Calculated properties

1. PrRe$_{4}$Si$_{2}$ (space group Cmmm, no. 65): r²SCAN modulus of rigidity 118 GPa, E 290 GPa, Poisson's ratio σ 0.23, mass per unit volume 13 g/cm3, modulus of hydrostatic compression 177 GPa, universal elastic anisotropy (A$_{U}$) 0.35
2. MgZn$_{3}$STe$_{3}$ (space group Amm2, no. 38): optPBE-vdW electron effective mass 0.09 m_0
3. Ba2Pt3In5 (space group Ibam): r²SCAN Ba 5d partial density of states at the Fermi level per eV per Ba atom 0.56, Pt 5d partial density of states at the Fermi level per eV per Pt atom 0.26, In 5s partial density of states at the Fermi level per eV per In atom 0.059, In 5p partial density of states at the Fermi level per eV per In atom 0.51
4. KBaNbS$_{4}$ (space group Pnma, no. 62): r2SCAN+rVV10 mass per unit volume 3.30 g/cm3
5. ZrMoMgC (space group P63mc): LDA (remark: doubtful: it includes the strain energy of another functional's geometry) heat of formation -0.3 eV per atom
6. kagome-staircase Ni$_{3}$V$_{2}$O$_{8}$: BEEF-vdW a 5.984 Å, unit cell dimension b 11.549 Å, lattice parameter c 8.319 Å [experiment: a = 5.906, b = 11.38, c = 8.24 Å (diffraction, on the paper's own axes)]
7. Zr$_{3}$GaO (space group Cmcm, no. 63): r²SCAN mean Zr Bader volume 16.8 Å^3, mean Ga Bader volume 23.7 Å^3, mean O Bader volume 10.8 Å^3
8. Hf2Ir2Co2InSi (space group P-4m2): PET-OMat-S (machine-learned potential) arithmetic mean of the Voigt and Reuss shear moduli 39.82 GPa, Young's modulus (Voigt–Reuss–Hill average) 110.6 GPa, elastic modulus C$_{11}$ 267.8 GPa, elastic modulus C$_{12}$ 119.0 GPa, elastic modulus C$_{13}$ 129.3 GPa, elastic modulus C$_{33}$ 211.2 GPa
9. CaSn$_{2}$O$_{3}$ (space group Pnma, no. 62): r2SCAN+rVV10 modulus of rigidity 19.2 GPa, E 48.2 GPa, Poisson's ratio σ 0.25, mass per unit volume 5.03 g/cm3, modulus of hydrostatic compression 28.7 GPa, universal elastic anisotropy (A$_{U}$) 3.1
10. TiMoC$_{2}$ (space group R$\bar{3}$m, no. 166), (10$\bar{1}$0) surface, 3.5 Å thick layer: HSE electronic DOS in a window of about ±0.2 eV centered on the Fermi energy 0.287 states/eV per atom
11. Co5Ni3 (space group I-4m2): MACE-MPA-0 (machine-learned potential) heat of formation 0.0 eV per atom
12. Ba$_{3}$Rh$_{2}$Zn$_{4}$ (space group C2/m, no. 12): r²SCAN ε$_{2}$^inter(3 eV) 8.1, ε$_{2}$^inter(5 eV) 2.3
13. Nb3P2 (space group Pnma): r²SCAN incompressibility 204 GPa
14. Mg$_{2}$HgC$_{3}$N$_{6}$ (space group C2/m, no. 12): mTASK calculated lowest direct bandgap 2.464 eV
15. Gd$_{2}$GeAt$_{2}$ (space group R$\bar{3}$m, no. 166): r2SCAN+rVV10 minimum Gd–Ge interatomic distance 2.93 Å, minimum Gd–At interatomic distance 3.26 Å
16. Cs$_{2}$AgNpI$_{6}$ (space group P$\bar{3}$m1, no. 164): r2SCAN+rVV10 electron effective mass in the ab plane 48 m_0
17. CrTi$_{3}$S$_{6}$ (space group R$\bar{3}$, no. 148): r²SCAN heat of formation -1.5 eV per atom
18. La$_{5}$InAl$_{4}$ (space group P4/mmm, no. 123): HSE electronic DOS in a window of about ±0.4 eV centered on the Fermi energy 0.323 states/eV per atom
19. Co$_{5}$GaS$_{8}$ (space group F$\bar{4}$3m, no. 216): r²SCAN minimum Co–S interatomic distance 2.24 Å, minimum Ga–S interatomic distance 2.29 Å
20. Ti$_{2}$NbCo$_{4}$Ge$_{4}$ (space group Immm, no. 71), -0.75% (010) biaxial strain: PET-OMAD-S (machine-learned potential) volume 13 Å^3/atom
21. Ca4Mn2O7 (space group Cmce), (201) surface, ending in CaO over 2 O, Ca, Mn and O, from the bulk band edges: r2SCAN+U surface ionisation energy 3.6 eV
22. ilmenite-type TlSbO3 (space group R-3): r2SCAN+rVV10 shifted to the HSE06 gap index of refraction at 589 nm for light polarized perpendicular to the c-axis 2.17, RI at 589 nm (along c) 2.12
23. zinc-blende ZnSe (space group F$\bar{4}$3m, no. 216), tantalum-for-zinc substitution: HSE (remark: further charges may be stable) 0–0 transition energy for electron capture starting from charge state +2 1.53 eV, relaxation energy for electron capture in charge state +2 0.28 eV, average phonon energy ⟨ħω⟩ for electron trapping at a defect of charge +2 24 meV, lower-bound Huang-Rhys factor for capture of an electron by the defect with charge +2 11.5, classical electron capture barrier for charge state +2 1.39 eV, peak emission energy E$_{em}$ for electron capture at charge +2 (if radiative) 1.25 eV
24. CrZrV$_{2}$O$_{6}$ (space group R3, no. 146): Slack's formula on r2SCAN's elastic constants lattice thermal conductivity at 300 K from the Slack model 11.5 W m-1 K-1